First-principles data

At the PET-OMAD-S (machine-learned potential) level, Cu2MgTi (space group Fm-3m, cubic) shows a longitudinal wave velocity of the polycrystalline aggregate of 5.524 km/s, an isotropic aggregate V_S of 3.013 km/s and a θ_D from the mean sound velocity of 413.7 K.
At the DFT (r2SCAN) level, a (110) slab of O3PtSr (space group Cmcm, orthorhombic) (6.1 Å thick film) shows a ⟨d_NN⟩ of 2.031 angstrom, a film thickness t from the outermost nuclear positions of 5.361 angstrom and a minimum interatomic distance of 1.861 angstrom.
According to DFT (r2SCAN), AlBa2F9Zn (space group Pnma, orthorhombic) has an E_hull of 5 meV atom⁻¹, a cohesive energy of 5.08 eV per atom and a mass density of 4.95 g/cm^3.
According to DFT (r2SCAN), Ge3Nb2Ti3 (space group P63/mcm, hexagonal) has a plasma frequency ω_p of 2.64 eV, a Fermi velocity v_F (rms) of 2.62 ×10⁵ m/s, a λ × ρ_0 of 21.1 ×10⁻¹⁶ Ω m², a smallest intraband plasma frequency of 1.90 eV, a max. plasma freq. of 3.71 eV and a ρλ product along the best axis of 13.9 ×10⁻¹⁶ Ω m².
At the DFT (r2SCAN) level, AlN2Sc (space group Pna21, orthorhombic) shows a mass density of 3.42 g/cm^3, a formation energy with respect to competing phases of 177 meV atom⁻¹ and a cohesive energy of 6.03 eV per atom.
At the r2SCAN+U shifted to the HSE06 gap level, Co2LaO6Pa (space group R-3, rhombohedral) shows an absorption threshold for vertical transitions at α = 1 μm⁻¹ of 4.36 eV, a calculated absorption onset relative to the band gap of 0.31 eV, an absorption threshold for vertical transitions at α = 10 μm⁻¹ of 4.93 eV, a direct absorption coefficient at 589 nm of 0.00 per μm and a limiting efficiency of a 0.5-micrometre-thick solar cell based on the direct absorption spectrum of 0.0 %.
At the BEEF-vdW level, rhombohedral BN (under an applied pressure of 3 GPa) shows an atomic volume of 8.7 Å3/atom. In experiments on BN (F-43m) at ambient pressure, the volume is 5.91 Å³/atom (diffraction).
At the r2SCAN + SOC level, electron carriers in Bi2Te3 (space group P-3m1, trigonal) (remark: The undoped crystal's own electrons and holes change the coefficient by 10 μV/K or more up to 10¹⁸ per cm³ at 300 K, up to 10¹⁹ at 600 K and up to 10²⁰ at 900 K, and the second set's often at heavier doping and lower temperature too. Those values hang on the gap, and on giving electrons and holes the same relaxation time. r2SCAN usually makes a gap too narrow. HSE06 gives these bands a gap of 0.11 eV) shows a thermopower at 900 K for a doping level of 1e+19 cm⁻³ of -45 μV/K and a thermopower at 900 K for a doping level of 1e+20 cm⁻³ of -88 μV/K.
According to DFT (r2SCAN), AlH5Rb2 (space group Pnma, orthorhombic) has a shear elastic modulus of 16 GPa and a Young's modulus (Y) of 39 GPa.
At the r2SCAN + SOC level, Y3Rh9Sn3Si2 (space group P-62m) (remark: The undoped crystal's own electrons and holes change the coefficient by 10 μV/K or more up to 10²¹ per cm³ at 300 K, up to 10²¹ at 600 K and up to 10²¹ at 900 K, and the second set's often at heavier doping and lower temperature too. Those values, of which some even have their sign reversed, hang on the overlap, and on giving electrons and holes the same relaxation time. HSE06 gives these bands no gap) shows a S_undoped(300 K) of -7 μV/K, a S_undoped(600 K) of -11 μV/K and a S_undoped(900 K) of -12 μV/K.
At the optB88-vdW level, AlAuCaLi (space group Cmc21, orthorhombic) shows a density of states within about 0.2 eV of the Fermi energy of 0.462 states/eV per atom.
According to hybrid DFT (HSE06), a zinc vacancy defect in BeN4Si2Zn (space group I-4, tetragonal) has a (+/0) thermodynamic transition level above the valence band edge of 1.14 eV, a (+/0) thermodynamic transition level below the conduction band edge of 3.65 eV, a (0/-) thermodynamic transition level above the valence band edge of 1.16 eV, a (0/-) thermodynamic transition level below the conduction band edge of 3.63 eV, a (-/2-) thermodynamic transition level above the valence band edge of 1.94 eV and a (-/2-) thermodynamic transition level below the conduction band edge of 2.84 eV.